Calculated properties

compound, space group, case, measured, functional, result
CdHgAsBr, "Pmma, orthorhombic", -, -, r²SCAN+D4, minimum energy spacing between the highest and second-highest valence bands near the band edge 0.00 eV; m_h* along the lightest direction 0.19 m_0; m_h* along the heaviest direction 9.37 m_0; vertical energy spacing from the valence band edge to the next band below 0.17 eV; larger of the average electron and hole effective masses 0.52 m_0
Zr6CO2, "P-31m, trigonal", -, -, PBEsol with the coupling to phonons, Sommerfeld constant γ 47.24 mJ/(mol K²)
ferroelectric orthorhombic ZrO2, -, -, -, r²SCAN, "maximum electromechanical coupling coefficient k_t² 2.9 %; maximum longitudinal piezoelectric strain coefficient 3.3 pC/N; maximum longitudinal piezoelectric stress coefficient 1.52 C m⁻²; maximum effective transverse piezoelectric coefficient e31,f 1.54 C m⁻²; maximum longitudinal piezoelectric voltage coefficient 14.8 mV m/N; maximum piezoelectric energy-harvesting FOM (e31,f)²/(ε_0ε_r) 9.5 GPa"
Zn4CdMg3O8, "Pm, monoclinic", +1% uniaxial strain parallel to [001], -, PBEsol, lattice constant a 5.633 Å; b lattice parameter 3.264 Å; c-axis lattice parameter 10.98 Å; mass per unit volume 4.809 g/cm^3; nearest-neighbor distance averaged over all atoms 1.983 Å; shortest center-to-vertex distance in the Mg coordination polyhedron 1.961 Å
VRbI3, "P63/mmc, hexagonal", -, -, r²SCAN, ΔH_f -1.21 eV per atom
WGeSi, I4mm, -1.5% biaxial strain in the (001) plane, -, SCAN, computed bandgap 0.00 eV
GeSi5, "Imm2, orthorhombic", "(100) facet, film thickness: 3.9 Å, termination: H", -, PBEsol, E_vac − E_CBM 3.05 eV
NiCa3N, "Pm-3m, cubic", -, -, r²SCAN, maximum magnetic moment on an individual atom 0.38 μ_B; μ_0M 0.00 T; modulus of the electron spin polarization P(E_F) 0.0 %; ferromagnetic stabilization energy relative to the lowest competing magnetic order -11 meV per magnetic atom
YLiSe2, "R-3m, rhombohedral", -, -, r²SCAN+rVV10, volume 22.8 Å^3/atom
CaF2-type CoSi2, -, -, plasma energy 5.8 eV (optical), r²SCAN, DOS near E_F (about ±0.2 eV) 0.321 states/eV per atom; mean carrier speed at the Fermi energy 7.894 10⁵ m/s; direction-averaged Drude plasma frequency 6.588 eV; directionally averaged resistivity–mean free path product 9.235 10⁻¹⁶ Ω m²
TlCsO2, "R-3m, rhombohedral", -, -, r²SCAN, mass per unit volume 4.95 g/cm^3
LuGdO3, "P3m1, trigonal", -, -, PBEsol, directional harmonic mean hole mass ⟨1/m_h*⟩⁻¹ 0.896 m_0; maximum site-projected spin moment 6.772 μ_B
ULa6O12, "R-3, rhombohedral", -, -, r²SCAN, mass per unit volume 6.62 g/cm^3; energy relative to competing phases -54 meV/atom; cohesion energy 7.06 eV per atom
CdAg, "Pnma, orthorhombic", -, CdAg (Pm-3m): linear thermal expansion coefficient 20 10⁻⁶/K (293 K), "PBEsol, quasi-harmonic to first order", "orientationally averaged linear TEC α at T = 300 K (GGA-PBEsol) 21.6 ppm/°C; Grüneisen γ (PBEsol, 300 K) 2.65"
B2 AlRu, -, -, "Poisson's ratio 0.28 (polycrystal, experimental column of Table 8)", PBE, C44 126.9 GPa; Poisson's ratio (Hill) 0.276; longitudinal wave speed c_L in a polycrystal 6.659 km s⁻¹; transverse wave speed c_T in a polycrystalline solid 3.703 km s⁻¹; Debye temperature Θ_D from the average sound velocity 515.1 K
spinel V2MgO4, -, -, "density 4.246 g/cm³ (spinel, X-ray density)", PBE, mass per unit volume 4.23 g/cm^3; energy relative to competing phases -7 meV/atom; cohesion energy 5.94 eV per atom